Computed values

| Compound | Space group | System | measured | Theory | Remark | Result |
|---|---|---|---|---|---|---|
| Zr-Pd-Ga compound Zr2Pd9Ga | No. 123 | - | - | r2SCAN | - | average Bader volume of Zr 12.3 Å^3; average Bader volume of Pd 16.6 Å^3; average Bader volume of Ga 12.5 Å^3 |
| Pt-Cd compound Pt4Cd | No. 166 | - | - | LDA | - | N(E) within ~0.2 eV of EF 1.196 states/eV per atom |
| yttrium titanium niobium silicide (Y2TiNbSi2) | No. 115 | - | - | HSE06 | doubtful: it includes the strain energy of another functional's geometry | formation energy from the elements -0.76 eV per atom |
| Ni-Pd compound Ni3Pd | No. 69 | - | - | optPBE-vdW | - | average volume per atom 12.2 Å³ per atom |
| Mg3PN | No. 127 | - | - | r2SCAN | - | principal component of the electric field gradient at the phosphorus site -0.61 ×10²¹ V/m²; asymmetry parameter of the electric field gradient at P 0.04; principal component of the electric field gradient at the nitrogen site -0.21 ×10²¹ V/m²; asymmetry parameter of the electric field gradient at N 0.00; magnitude of e²qQ/h at the N site 0.102 MHz; highest nuclear quadrupole resonance frequency of nitrogen 0.077 MHz |
| scandium hafnium nitride (ScHf4N4) | No. 87 | (001) surface plane, 4.5 Å thick film | - | r²SCAN+D3(BJ)-ATM+SOC | - | calculated band gap Eg 0.00 eV |
| Sr-Pt-Ag-Zn compound Sr2PtAgZn6 | No. 12 | - | - | r2SCAN | - | reflectance at 450 nm 62 %; reflectance at 550 nm 66 %; reflectance at 633 nm 68 %; reflectance at 650 nm 69 % |
| Mg-Pt-Al compound Mg2Pt4Al3 | No. 64 | - | - | r2SCAN | - | g(EF) 0.32 per eV per atom |
| ordered Ge1.5Si1.5C | No. 8 | - | - | HSE03+SOC | - | N(E) within ~0.2 eV of EF 0.048 states/eV per atom |
| NbW2C2Si | No. 38 | - | - | r²SCAN+SOC | - | calculated band gap Eg 0.00 eV |
| GaLuZnSe2STe | No. 1 | - | - | HSE06 | - | lowest Γ-point phonon frequency excluding acoustic modes (imaginary reported as negative) 45.70 cm⁻¹ |
| a-Al0.47Y0.27Si0.26O0.97N0.44 | - | - | - | r²SCAN+rVV10 | a learned potential made the glass | gravimetric density 3.673 g/cm³; Young's modulus E 132.907 GPa; average coordination number of the cations 4.718; average distance between bonded atoms 1.977 Å; energy of formation ΔEf -2.693 eV per atom |
| strontium manganese tungsten oxide (SrMnWO6) | No. 149 | - | - | MACE-MPA-0 (machine-learned potential) | - | G_VRH 39.28 GPa; E_Hill 102.4 GPa; elastic stiffness c11 191.8 GPa; elastic stiffness c12 87.41 GPa; elastic stiffness c13 42.78 GPa; elastic stiffness c33 105.3 GPa |
| Mn-Fe-Ir-Ga compound MnFeIrGa | No. 216 | - | - | r2SCAN | - | size of the spin moment per manganese atom with spin-orbit interaction included 3.44 μB; size of the spin moment per iron atom with spin-orbit interaction included 2.29 μB |
| ZrHfCN | No. 99 | Sn replacing Zr (SnZr) (next to 2 C and 4 N), substituted fraction x = 1/12 | - | MS-B86bl | - | N(E) within ~0.4 eV of EF 0.228 states/eV per atom |
| bismuth copper selenium oxide | No. 129 | XPS O 1s signal | - | HSE06 | - | core-electron binding energy (CEBE) measured from the VB top 528.74 eV |
| Th-Ni-Al compound ThNi2Al | No. 51 | - | - | r2SCAN | - | bulk modulus B0 108 GPa |
| CuCsTeS3 | No. 198 | - | - | r²SCAN+rVV10 | - | formation energy from the elements -0.51 eV per atom |
| SrNiZn2 | Cmcm | - | - | r2SCAN | - | principal component of the electric field gradient at the strontium site -6.34 ×10²¹ V/m²; asymmetry parameter of the electric field gradient at Sr 1; magnitude of e²qQ/h at the Sr site 46.8 MHz; highest nuclear quadrupole resonance frequency of strontium 7.13 MHz; principal component of the electric field gradient at the nickel site 2.60 ×10²¹ V/m²; asymmetry parameter of the electric field gradient at Ni 0.09 |
| Ca2NiCu | R3m | - | - | r²SCAN+rVV10 | - | Ni–Cu nearest-neighbor distance 2.33 Å; Ca–Cu nearest-neighbor distance 2.97 Å; Ca–Ni nearest-neighbor distance 2.97 Å |
| niobium aluminum antimonide (Nb5AlSb2) | No. 140 | - | - | r2SCAN | - | bulk modulus B0 171 GPa |
| α-Ga4GeO8 | C2/m | - | - | HSE06 | - | formation energy from the elements -1.90 eV per atom |
| Li3YNp2Se6 | C2/m | - | - | r2SCAN | - | principal component of the electric field gradient at the yttrium site 0.58 ×10²¹ V/m²; asymmetry parameter of the electric field gradient at Y 0.23 |
| Cu2InAlSe4 | I-4 | self-trapped hole | - | r2SCAN | no self-trapped carrier was found | polaron self-trapping energy 0.00 eV |
| cerium neptunium tantalum nitride (Ce2NpTaN6) | No. 14 | - | - | r2SCAN | - | ρλ along the worst axis 107 ×10⁻¹⁶ Ω m²; spin polarization of the current 100 % |
| Ba2SrCa7Cd2 | I4mm | - | - | PBEsol | - | average volume per atom 39.5 Å³ per atom |
| Ta-W-Al compound Ta2W2Al | No. 139 | at the lattice parameters of Ta2W2Cu | - | HSE06 | - | calculated band gap Eg 0.00 eV |
| SnSSe | No. 11 | - | SnSSe (alloy, P-3m1): band gap 1.59 eV (nanostructure, diffuse reflectance) | optB86b-vdW | - | calculated band gap Eg 0.71 eV |
| copper magnesium oxide (Cu2Mg7O9) | No. 2 | at 300 kelvin | - | r2SCAN | - | size of cubic forces relative to harmonic forces in per cent for classical thermal motion 14; 100 × τ_4ph⁻¹/τ_total⁻¹ for heat-carrying modes 7 |
| Bi7PbO8Cl8 | No. 99 | - | - | HSE06+D3 | - | average volume per atom 18.2 Å³ per atom |
| Hf4SnSe9Te | Cm | neutral Hf vacancy (site 3 of 4), 30-atom cell | - | r²SCAN+D3(BJ) | - | calculated widest band gap in the vicinity of the Fermi level 0.308 eV; calculated HOMO-LUMO energy gap ΔEHL 0.000 eV |
| Ba3Ta2Se9 | P21/c | on the r2SCAN+rVV10 structure | band gap 1.6 eV (monoclinic Ba3TM2Se9 type, powder, 298 K, UV-vis diffuse reflectance) | PBE0 | - | calculated Eg^dir 2.58 eV |